BeAl2S4 (space group I-42m) was studied in r²SCAN, where its net moment equals 0.00 μB/atom.

MgB4 (space group Pnma, no. 62) was studied in PBEsol, at 300 K with vibrations, where its volume at 300 K with vibrations by PBEsol equals 8.97 Å³ per atom. In the lab, it shows a volume of 9.04 Å³/atom (diffraction).

LiBaRhF6 (space group P312, no. 149) was studied in HSE, where its computed least direct gap equals 4.63 eV.

ZrVN (space group P4/nmm, no. 129) was studied in PET-OMAD-S (machine-learned potential) (remark: without LO-TO splitting), where its top optical phonon equals 516 cm-1.

Within r²SCAN, Li6Mn4O7 (space group R3, no. 146) is found to have a net moment of 0.00 μB/atom.

LaGeSi (space group I41md, no. 109) was studied in GGA-PBEsol, where its logarithmic mean energy of the phonons that couple equals 13.4 meV, its London penetration depth without defects equals 51 nm, its coherence length without defects equals 121 nm, its spread of the superconducting gap over the Fermi surface equals 30 % and its product of λ and the phonons' mean square energy equals 282 meV².

Within r²SCAN, CaHg5Zn2 (space group Immm, no. 71) is found to have an energy of formation of -0.14 eV/atom.

RbYCo2O5 (space group P4/mmm, no. 123) was studied in r2SCAN+U+rVV10, where its energy of formation equals -1.96 eV/atom.

GaSb with 20% GaAs, doped with 10^19.3 cm⁻³ Zn, grown at 600 °C with anion share 0.9 and 10^−1 bar of hydrogen, annealed at 400 °C was studied in r2SCAN, where its log10 of the holes per cm³ equals 19.30, its log10 of the solubility per cm³ equals 20.69 and its supersaturation equals -0.709 eV.

Within LDA, ZrPtGe (space group F-43m, no. 216) is found to have a lowest optical phonon at the zone centre (negative if imaginary) of 181.1 cm⁻¹.

Within r²SCAN, HoO(OH) (space group Pmn21, no. 31) is found to have a volume of 11.3 Å³/atom.

Within r2SCAN+rVV10, Fr2ThI4Br2 (space group C2/m, no. 12) (spin-restricted) is found to have a computed band gap of 3.54 eV.

Within HSE, Mg2FeBr6 (space group Fm-3m) is found to have a net moment of 0.55 μB/atom.

reidite (ZrSiO4) (space group I41/a) was studied in r²SCAN, where its volume equals 9.9 Å³/atom. Measurements on it find a volume of 9.81 Å³/atom (diffraction).

Nd2ThN3 (space group I4/mmm) was studied in GGA-PBEsol, where its volume equals 16.7 Å³/atom.

Tl3TaS4 (space group P-43m) was studied in HSE, where its computed least direct gap equals 4.20 eV. In the lab, Tl3TaS4 (I-43m) shows an optical gap of 2.6 eV (optical transmittance edge).

cubic NiAs2 was studied in r2SCAN, from the optical spectrum, where its plasma energy of the free electrons equals 2.38 eV.

Within r2SCAN+rVV10, Ca3Au4P4 (space group P-3m1, no. 164) is found to have a least plasma energy over polarisations of 0.77 eV, a share of sunlight that a flat surface absorbs of 53 %, a plasmonic quality −ε1/ε2 at 633 nm of 0.00 and a reflectance at 633 nm of 33 %.

Sb2Te (space group C2/c, no. 15) was studied in r2SCAN+D4, where its energy of formation equals 0.03 eV/atom.

Within r2SCAN with independent particles and HSE06's gap, where absorption reaches 1 per μm, ZrTaN3 (space group Pnma, no. 62) (gap: HSE06, wavelength: 589, thickness: 500) is found to have a photon energy at which absorption reaches 1 per μm of 2.34 eV.

LaRh2Sn2 (space group P4/nmm, no. 129) was studied in GGA-PBEsol, where its density equals 9.07 g/cm³ and its states at Fermi level equals 0.67 per eV per atom.

LiSr2ReO6 (space group R-3, no. 148) was studied in r²SCAN, where its energy of formation equals -2.58 eV/atom.

Cs6PtS2 (space group P-62m, no. 189) was studied in r2SCAN+rVV10, where its density equals 5.03 g/cm³, its energy above competing phases equals 9 meV/atom and its cohesive energy equals 2.76 eV/atom.

Sr2Sc2S5 (space group Cmcm) was studied in r2SCAN+rVV10, where its energy of formation equals -2.30 eV/atom.

Lu3ThSn2C2 (space group P3m1, no. 156) was studied in PBEsol, at 300 K with vibrations, where its volume at 300 K with vibrations by PBEsol equals 21.11 Å³ per atom.

ordered MgAgSb0.25As0.75 (space group P-43m, no. 215) was studied in GGA-PBEsol, where its bulk modulus equals 73 GPa.

GaN (under biaxial strain of +0.8% in the (11-20) plane) was studied in GGA-PBEsol, where its transverse speed of sound in a polycrystal equals 4.198 km/s and its elastic Debye temperature equals 615.1 K. As measured, unstrained GaN (P63mc) has a transverse speed of sound of 4.44 km/s (from the single-crystal elastic constants) and a Debye temperature of 600 K (298 K).

Li14Si3O13 (space group C2/c, no. 15) was studied in r²SCAN, where its energy of formation equals -2.45 eV/atom.

Within r²SCAN, K2Ca8O9 (space group R-3m) is found to have a density of 2.90 g/cm³, a cohesive energy of 5.15 eV/atom and a states at Fermi level of 0.191 per eV per atom.

the alpha-PbO2-type GeO2 (100) surface (6.6-Å-thick slab) was studied in PBE+D3, where its surface ionization energy equals 8.36 eV.

Within PET-MAD-S 1.6 (machine-learned potential), TiRuAgGa (space group I-4m2, no. 119) (remark: without LO-TO splitting) is found to have a top optical phonon of 268 cm-1.

Within r²SCAN, Lu2IrAl3 (space group P63/mmc) is found to have a density of 9.53 g/cm³, a cohesive energy of 5.28 eV/atom and a states at Fermi level of 0.36 per eV per atom.